First-principles data

We ran PBEsol on AlIn3N4 (space group R-3m, No. 166) and found that its volume is 11 Å³ per atom.
When Cu2BaSe2 (space group I4/mmm, No. 139) is calculated with PBEsol, the volume is 21 Å³ per atom. As measured, it has a volume of 21.52 Å³/atom (diffraction).
We ran r²SCAN+rVV10 on GaBiCs2Br6 (space group Fm-3m, No. 225) and found that its volume is 37 Å³ per atom.
We ran r²SCAN+rVV10 on BaCN2 (space group C2/m, No. 12) and found that its volume is 20 Å³ per atom.
When Au2BaP4 (space group C222, No. 21) is calculated with r2SCAN, the volume is 25 Å³ per atom. When Au2BaP4 (Fddd) is measured, the volume is 22.54 Å³/atom (293 K, diffraction).
When W2TaMo (space group P4mm, No. 99) is calculated with PBE, the volume is 16 Å³ per atom.
We ran r²SCAN+rVV10 on PtAgBr5 (space group P-1, No. 2) and found that its volume is 27 Å³ per atom.
We ran LDA on hexagonal ZnTe (space group P6_3mc, No. 186) and found that its volume is 27 Å³ per atom. Experiment gives ZnTe (P63mc) a volume of 27.59 Å³/atom (diffraction).
We ran r2SCAN on K2Na3C2N7 (space group P1, No. 1) and found that its volume is 15 Å³ per atom.
When cubic BAs (space group F-43m, No. 216) is calculated with PBE+D3(BJ), the volume is 14 Å³ per atom. In experiments on BAs (F-43m), the volume is 13.63 Å³/atom (diffraction).
When AlW2B6 (space group R-3m, No. 166) is calculated with r2SCAN, the volume is 9 Å³ per atom.
When corundum-type In2O3 is calculated with r2SCAN, the volume is 13 Å³ per atom. In the lab, it shows a volume of 12.61 Å³/atom (diffraction).
When Ga6Y2Ca (space group P6/mmm, No. 191) is calculated with r2SCAN, the volume is 21 Å³ per atom.
When rock salt BaS (+1% biaxial strain in the (001) plane) is calculated with PET-OMAD-S (machine-learned potential), the volume is 32 Å³ per atom. Measurements on unstrained BaS (Fm-3m) find a volume of 32.58 Å³/atom (diffraction).
We ran revPBE+D3(BJ) on rock-salt LiCl (space group Fm-3m) (at 6 GPa) and found that its volume is 14 Å³ per atom. In experiments on LiCl (Fm-3m) at ambient pressure, the volume is 17.00 Å³/atom (diffraction).
When NaNbB4 (space group P6/mmm) is calculated with r2SCAN, the volume is 10 Å³ per atom.
We ran PBE on TiBa2O4 (space group P2_1/m, No. 11) and found that its volume is 19 Å³ per atom. In experiments on TiBa2O4 (P21/c), the volume is 17.61 Å³/atom (diffraction).
We ran PBEsol on BeLiSb (space group P4/nmm, No. 129) and found that its volume is 18 Å³ per atom. Measurements on BeLiSb (P63mc) find a volume of 16.78 Å³/atom (diffraction).
We ran r²SCAN+rVV10 on CsLa3O2N2 (space group Cm) and found that its volume is 20 Å³ per atom.
When In7Pd2Pr (space group I4/mmm, No. 139) is calculated with r²SCAN+rVV10, the volume is 23 Å³ per atom.
We ran PBEsol on CdZn3Te4 (space group P-43m, No. 215) and found that its volume is 30 Å³ per atom.
We ran PBE on bct Sn (space group I4/mmm) and found that its volume is 28 Å³ per atom. Measurements on it find a volume of 29.51 Å³/atom (diffraction).
We ran r2SCAN on Al3Os2 (space group I4/mmm, No. 139) and found that its volume is 14 Å³ per atom.
When TaSrKO4 (space group I4mm, No. 107) is calculated with r2SCAN, the volume is 15 Å³ per atom.
When Al2Ru4SiB2 (space group P4/mmm, No. 123) is calculated with r2SCAN, the volume is 11 Å³ per atom.
We ran PBE on NiGeP2 (space group Immm) and found that its volume is 16 Å³ per atom.
When Sc2Be2I (space group P-6m2) is calculated with PBE, the volume is 19 Å³ per atom.
We ran r2SCAN on LaKS2 (space group R-3m, No. 166) and found that its volume is 29 Å³ per atom. Experiment gives it a volume of 28.79 Å³/atom (300 K, diffraction).
When GaSrGeH (space group P3m1, No. 156) is calculated with PBEsol, the volume is 19 Å³ per atom.
We ran r2SCAN on Rh6CaSi4 (space group P-6m2, No. 187) and found that its volume is 14 Å³ per atom.
When VLuS4 (space group I4_1/amd, No. 141) is calculated with PBE, the volume is 23 Å³ per atom.
When CdMg3S4 (space group Cm) is calculated with PBEsol, the volume is 23 Å³ per atom.